Computed values

r²SCAN and r²SCAN+rVV10 predicts that ordered GeSe0.5S1.5 in Cm (remark: signs depend on the cell's orientation) has a Pockels coefficient (r31) of 0.09 pm/V, a Pockels coefficient (r13) of -0.08 pm/V, a Pockels coefficient (r62) of -0.07 pm/V and a Pockels coefficient (r21) of -0.02 pm/V. r2SCAN meta-GGA predicts that CuNdSi in P63/mmc has a nearest neighbours (Cu–Si) of 2.40 Å and a nearest neighbours (Nd–Cu) of 3.15 Å. DFT (PBEsol) predicts that ZnAu2Cu in I-4m2 has a resistivity times mean free path, ρλ (mean over directions) of 8.536 10⁻¹⁶ Ω m², a resistivity times mean free path, ρλ (in the basal plane) of 9.248 10⁻¹⁶ Ω m², a resistivity times mean free path, ρλ (along c) of 7.398 10⁻¹⁶ Ω m² and a Poisson's ratio (Hill average) of 0.450. r2SCAN meta-GGA gives a (100)-oriented B1 ScSe surface a surface energy of 0.44 J/m2. r2SCAN meta-GGA predicts that AlGaSc in P63/mmc has a volume of 17.7 Å³/atom. r²SCAN shifted to the HSE06 gap predicts that CsRuV2O8 in C2/m has a refractive index at long wavelengths of 2.16, an electronic permittivity of 4.66, a refractive index at 589 nm of 2.42, a birefringence at long wavelengths of 0.150, a birefringence at 589 nm of 0.442 and an onset of direct absorption at 1 per μm of 2.22 eV. r2SCAN meta-GGA predicts that ScRh2Al in P4/mmm has a plasma frequency of 3.03 eV, a rms Fermi velocity of 6.01 ×10⁵ m/s, a resistivity times mean free path of 34.3 ×10⁻¹⁶ Ω m², a lowest plasma frequency of 2.54 eV, a highest plasma frequency of 3.83 eV and a resistivity times mean free path along best axis of 24.4 ×10⁻¹⁶ Ω m². sX-LDA predicts that the Cr_Si^0 defect in CrSi2 in Fddd (36-atom supercell) (remark: doubtful: the moment doesn't fit the electron count, so bands are partly filled on this k-mesh) has a calculated gap between filled and empty levels of 0.000 eV, a net spin moment of the cell of 3.5 μB and a largest spin moment on one atom of 3.882 μB. r²SCAN+rVV10 predicts that ordered BiSb0.5As0.5 in R-3m has a quadrupole coupling size (Sb) of 27.3 MHz, a highest NQR line (Sb) of 8.19 MHz, a field gradient Vzz (As) of -2.09 ×10²¹ V/m², a field gradient's asymmetry (As) of 0.00, a quadrupole coupling size (As) of 15.7 MHz and a highest NQR line (As) of 7.86 MHz. HSEsol predicts that chalcopyrite ZnGeAs2 in I-42d has an elastic constant C33 of 116 GPa, an elastic constant C44 of 58.8 GPa and an elastic constant C66 of 57.3 GPa. HSE06 hybrid DFT gives a (011)-oriented Cu3As2O8 surface in P-1 (outermost layer Cu, subsurface O, from the bulk band edges) a surface electron affinity of 4.09 eV. DFT (PBEsol) predicts that a (101)-oriented PtRu4Sc5 surface in P4/mmm (film thickness 6.2 Å) has a density of states within about 0.2 eV of the Fermi level of 0.751 states/eV per atom. r2SCAN meta-GGA predicts that the H_i–Ge_Y pair in cubic Y2O3 has a metastable transition level above valence band (+2/+1) of 2.99 eV, a metastable transition level above valence band (+1/0) of 1.99 eV, a metastable transition level above valence band (0/-1) of 3.90 eV, a metastable transition level above valence band (-1/-2) of 2.69 eV and a metastable transition level above valence band (-2/-3) of 4.71 eV. r2SCAN meta-GGA predicts that the P_O defect (site 2 of 4) in Ga2GeO5 in Pnnm (1 in every 20 substituted) has a calculated widest gap near the Fermi level of 1.389 eV and a calculated gap between filled and empty levels of 1.389 eV. HSE06+SOC gives holes in the valence band of Cu3PO4 in P-43m a highest power factor over relaxation time (300 K) of 16 ×10¹⁰ W/(m K² s), a highest power factor over relaxation time (600 K) of 37 ×10¹⁰ W/(m K² s) and a highest power factor over relaxation time (900 K) of 46 ×10¹⁰ W/(m K² s). r2SCAN meta-GGA predicts that ordered YGa2.5Al0.5 in I4/mmm has a bulk modulus of 74 GPa. r2SCAN meta-GGA gives Se in place of Si at the interface of NiSi(212) on Si(001) (0.56×10¹⁴ per cm²) (remark: the contact is strongly strained; an idealized interface; this method failed its lab check) a segregation energy (from the interior of Si) of -1.48 eV and a segregation energy (from the interior of NiSi) of -1.36 eV. r2SCAN meta-GGA predicts that CsB3S5 in P212121 has an energy above hull of 10 meV/atom, a cohesive energy of 4.54 eV/atom and a density of 2.50 g/cm³. r²SCAN+rVV10 predicts that K2TlInBr6 in R3 has a nearest neighbours (In–Br) of 2.68 Å, a nearest neighbours (Tl–Br) of 3.14 Å and a nearest neighbours (K–Br) of 3.24 Å. r²SCAN+rVV10 shifted to the HSE06 gap predicts that Tc12NaBr25 in P-1 has a refractive index at long wavelengths of 2.69, an electronic permittivity of 7.24, a refractive index at 589 nm of 3.02, a birefringence at long wavelengths of 0.083, a birefringence at 589 nm of 0.306 and an onset of direct absorption at 1 per μm of 1.89 eV. r²SCAN shifted to the HSE06 gap gives TcSr2O4 in I4/mmm a refractive index at long wavelengths of 2.22, an electronic permittivity of 4.94, a refractive index at 589 nm of 2.36, a birefringence at long wavelengths of 0.192, a birefringence at 589 nm of 0.307 and a Abbe number of 9.8. HSE06 hybrid DFT gives holes in the valence band of PbAgPr in P63mc a highest power factor over relaxation time (300 K) of 0.38 ×10¹⁰ W/(m K² s), a highest power factor over relaxation time (600 K) of 2.1 ×10¹⁰ W/(m K² s) and a highest power factor over relaxation time (900 K) of 5.4 ×10¹⁰ W/(m K² s). r2SCAN meta-GGA gives the Si_Cu^0 defect in CuNi3Ca2Si2 in P3m1 (32-atom supercell) a mean outward shift of the defect site's first shell of neighbours of -0.017 Å and a largest shift of a host atom of 0.141 Å. r²SCAN with HSE06 band edges gives the Eu_Hf defect in t-HfO2 (remark: further charges may be stable) an emission width at 300 K (hole capture at charge -2) of 0.61 eV. r2SCAN meta-GGA gives a (21-31)-oriented Cu5Ca surface in P6/mmm a surface energy of 1.37 J/m2. r2SCAN meta-GGA gives La2Pt4In3 in Cmce a nearest neighbours (Pt–In) of 2.70 Å and a nearest neighbours (La–Pt) of 3.01 Å. r2SCAN meta-GGA gives Pa3Fr4Si4O17 in C2/m a calculated band gap of 0.00 eV. r2SCAN meta-GGA predicts that a (11-1)-oriented InBiO3 surface in C2/c (outermost layer O, subsurface BiO, from the bulk band edges) has a surface ionization energy of 6.97 eV. r2SCAN meta-GGA gives Pd4Se in P-421c an energy of formation of -0.17 eV/atom. mBEEF predicts that BiSeI in P21/m has a calculated smallest direct gap of 1.833 eV. In the lab, BiSeI (Pnma) shows a smallest direct gap of 1.39 eV (film, room-temperature photoluminescence peak). r2SCAN meta-GGA gives Hg11K3 in Immm a states at the Fermi level of 0.32 per eV per atom. HLE17 gives Cs2CuBrCl6 in I4/mmm a mean electron mass of 0.64 m_e.